Calculated properties

With r2SCAN, we obtain for ZrFeIr in Imma, #74 an energy above the ground-state hull of 22 meV/atom, a cohesive energy E_c of 6.45 eV/atom, a DOS at the Fermi level of 0.54 per eV per atom, a γ_bare of 3.78 mJ/(mol K²), a crystal density of 11.83 g/cm3 and a formation energy per atom including spin-orbit coupling of -0.634 eV/atom.
Calculations on gallia (Ga2O3) in R-3, #148 with PET-OMAD-S (machine-learned potential) yield a lowest zone-center optical phonon frequency (negative if imaginary) of 130.3 cm^-1, an α_V/3 (300 K) of 6.855 10⁻⁶/K, a Grüneisen coefficient at a temperature of 300 K of 1.096, a C_P(T = 300 K) of 95.65 J/(mol K) and a 298.15 K entropy of 89.25 J/(mol K). In experiments on Ga2O3 (C2/m), the linear thermal expansion coefficient is 7 10⁻⁶/K and the standard entropy is 85 J/(mol K) (298.15 K, evaluated compilation). In experiments on Ga2O3 (rhombic), the heat capacity is 92.1 J/(mol K) (298 K).
With PBEsol+DMFT, we obtain for HfPdFeGa in I-4m2, #119 (shear strain of +3.6% between the [001] and [110] directions) a Sommerfeld coefficient of 20.872 mJ/(mol K²).
With r2SCAN, we obtain for amorphous Co0.44P0.25Fe0.16Ta0.15 alloy (remark: a learned potential made the glass) a phonon entropy S_ph (T = 300 K) of 3.40 k_B per atom and a zero-point energy per atom of 41.0 meV/atom.
Calculations on Y5In6 in Immm with r2SCAN yield an energy above the ground-state hull of 100 meV/atom, a cohesive energy E_c of 3.70 eV/atom, a DOS at the Fermi level of 0.63 per eV per atom, a γ_bare of 16.4 mJ/(mol K²) and a crystal density of 6.22 g/cm3.
Calculations on RhGeTe4 in C2/m with r2SCAN+rVV10 yield an energy above the ground-state hull of 32 meV/atom, a cohesive energy E_c of 3.56 eV/atom, a DOS at the Fermi level of 0.44 per eV per atom, a γ_bare of 6.24 mJ/(mol K²), a crystal density of 7.43 g/cm3 and a formation energy per atom including spin-orbit coupling of -0.243 eV/atom.
Calculations on YScMgAg in F-43m, #216 with r2SCAN yield an energy above the ground-state hull of 92 meV/atom, a cohesive energy E_c of 3.30 eV/atom, a DOS at the Fermi level of 0.90 per eV per atom, a γ_bare of 8.48 mJ/(mol K²) and a crystal density of 4.70 g/cm3.
With r2SCAN, we obtain for LaCe3Ac2N6 in C2/m, #12 an energy above the ground-state hull of 21 meV/atom, a cohesive energy E_c of 5.82 eV/atom, a DOS at the Fermi level of 0.62 per eV per atom, a γ_bare of 17.6 mJ/(mol K²), a crystal density of 8.41 g/cm3 and a formation energy per atom including spin-orbit coupling of -1.519 eV/atom.